Simulation summary

Task: estimate the r²SCAN+rVV10 result for Ta4SiTe4 (No. 55).
Answer: energy above the hull (EAH) 0.0 meV per atom, E_coh per atom 5.93 eV per atom, D(EF) 0.08 per eV per atom, band-structure Sommerfeld coefficient γ_band 1.71 mJ/(mol K²), crystal density 8.90 g/cm^3 and formation energy per atom including spin-orbit coupling -0.575 eV per atom

Task: estimate the r²SCAN+U+rVV10 result for Ag5MnCl8 (silver manganese chloride) (No. 82).
Answer: energy above the hull (EAH) 39 meV per atom, D(EF) 0.53 per eV per atom, band-structure Sommerfeld coefficient γ_band 17.4 mJ/(mol K²) and crystal density 4.76 g/cm^3

Q: What does DFT-r2SCAN give for the Mn-Pt-Au compound Mn2PtAu6 (No. 12)?
A: The energy above the hull (EAH) is 38 meV per atom, the E_coh per atom is 3.87 eV per atom, the D(EF) is 0.29 per eV per atom, the band-structure Sommerfeld coefficient γ_band is 6.21 mJ/(mol K²), the crystal density is 16.39 g/cm^3 and the formation energy per atom including spin-orbit coupling is -0.246 eV per atom.

Task: estimate the DFT-r2SCAN result for Zr2Re (P42/mnm).
Answer: energy above the hull (EAH) 105 meV per atom, E_coh per atom 6.44 eV per atom, D(EF) 0.92 per eV per atom, band-structure Sommerfeld coefficient γ_band 6.48 mJ/(mol K²), crystal density 10.4 g/cm^3 and formation energy per atom including spin-orbit coupling -0.127 eV per atom

Task: estimate the DFT-r2SCAN result for the Sc-Mg-Ni compound Sc6MgNi2 (No. 71).
Answer: energy above the hull (EAH) 26 meV per atom, E_coh per atom 4.12 eV per atom, D(EF) 1.23 per eV per atom, band-structure Sommerfeld coefficient γ_band 26.10 mJ/(mol K²) and crystal density 3.67 g/cm^3

Q: What does DFT-r2SCAN give for the La-In compound LaIn2 (No. 191)?
A: The energy above the hull (EAH) is 16 meV per atom, the E_coh per atom is 3.56 eV per atom, the D(EF) is 0.54 per eV per atom, the band-structure Sommerfeld coefficient γ_band is 3.81 mJ/(mol K²) and the crystal density is 7.21 g/cm^3.

When V2Ga5 (P4/mbm) is measured, the Sommerfeld coefficient is 16.73 mJ/(mol K²).
Q: What does DFT-r2SCAN give for V2Ga5 (P4/mbm)?
A: The energy above the hull (EAH) is 0.0 meV per atom, the E_coh per atom is 3.67 eV per atom, the D(EF) is 0.19 per eV per atom, the band-structure Sommerfeld coefficient γ_band is 3.15 mJ/(mol K²) and the crystal density is 6.92 g/cm^3.

Task: estimate the r²SCAN+rVV10 result for Cs2AgHg2Br8 (cesium silver mercury bromide) (No. 12).
Answer: energy above the hull (EAH) 20 meV per atom, E_coh per atom 2.38 eV per atom, D(EF) 0.17 per eV per atom, band-structure Sommerfeld coefficient γ_band 5.3 mJ/(mol K²), crystal density 5.42 g/cm^3 and formation energy per atom including spin-orbit coupling -0.984 eV per atom

Task: estimate the DFT-r2SCAN result for the Sc-Ir-Pd compound Sc2IrPd (No. 123).
Answer: energy above the hull (EAH) 12 meV per atom, E_coh per atom 5.85 eV per atom, D(EF) 0.40 per eV per atom, band-structure Sommerfeld coefficient γ_band 3.76 mJ/(mol K²), crystal density 9.41 g/cm^3 and formation energy per atom including spin-orbit coupling -1.017 eV per atom

Task: estimate the DFT-r2SCAN result for Sr2PtAu (P21/m).
Answer: energy above the hull (EAH) 0.0 meV per atom, E_coh per atom 4.05 eV per atom, D(EF) 0.38 per eV per atom, band-structure Sommerfeld coefficient γ_band 3.60 mJ/(mol K²), crystal density 8.48 g/cm^3 and formation energy per atom including spin-orbit coupling -0.839 eV per atom

When SrPd2As2 (I4/mmm) is measured, the Sommerfeld coefficient is 6.45 mJ/(mol K²) (at low temperatures, from the normal-state heat capacity, on a single crystal).
Q: What does DFT-r2SCAN give for SrPd2As2 (strontium palladium arsenide) (No. 123)?
A: The energy above the hull (EAH) is 18 meV per atom, the E_coh per atom is 3.97 eV per atom, the D(EF) is 0.26 per eV per atom, the band-structure Sommerfeld coefficient γ_band is 3.05 mJ/(mol K²) and the crystal density is 7.39 g/cm^3.

Q: What does DFT-r2SCAN give for the Ba-Ir-Zn-Sn compound BaIrZn2Sn (No. 123)?
A: The energy above the hull (EAH) is 124 meV per atom, the E_coh per atom is 3.46 eV per atom, the D(EF) is 0.58 per eV per atom, the band-structure Sommerfeld coefficient γ_band is 6.80 mJ/(mol K²), the crystal density is 7.79 g/cm^3 and the formation energy per atom including spin-orbit coupling is -0.388 eV per atom.

Task: estimate the DFT-r2SCAN result for the Sc-Ti-Ir compound ScTi2Ir9 (No. 123).
Answer: energy above the hull (EAH) 7 meV per atom, E_coh per atom 7.20 eV per atom, D(EF) 0.90 per eV per atom, band-structure Sommerfeld coefficient γ_band 25.3 mJ/(mol K²), crystal density 17.81 g/cm^3 and formation energy per atom including spin-orbit coupling -0.733 eV per atom

Task: estimate the DFT-r2SCAN result for LaPtAlGe (Cmcm).
Answer: energy above the hull (EAH) 0.0 meV per atom, E_coh per atom 5.40 eV per atom, D(EF) 0.58 per eV per atom, band-structure Sommerfeld coefficient γ_band 5.44 mJ/(mol K²), crystal density 8.53 g/cm^3 and formation energy per atom including spin-orbit coupling -1.125 eV per atom

Q: What does DFT-r2SCAN give for Pt6B (Fddd)?
A: The energy above the hull (EAH) is 28 meV per atom, the E_coh per atom is 5.86 eV per atom, the D(EF) is 0.98 per eV per atom, the band-structure Sommerfeld coefficient γ_band is 16.24 mJ/(mol K²), the crystal density is 19.43 g/cm^3 and the formation energy per atom including spin-orbit coupling is -0.087 eV per atom.

Q: What does DFT-r2SCAN give for the Mg-Bi compound Mg7Bi (No. 187)?
A: The energy above the hull (EAH) is 67 meV per atom, the E_coh per atom is 1.82 eV per atom, the D(EF) is 0.38 per eV per atom, the band-structure Sommerfeld coefficient γ_band is 7.12 mJ/(mol K²), the crystal density is 3.37 g/cm^3 and the formation energy per atom including spin-orbit coupling is -0.023 eV per atom.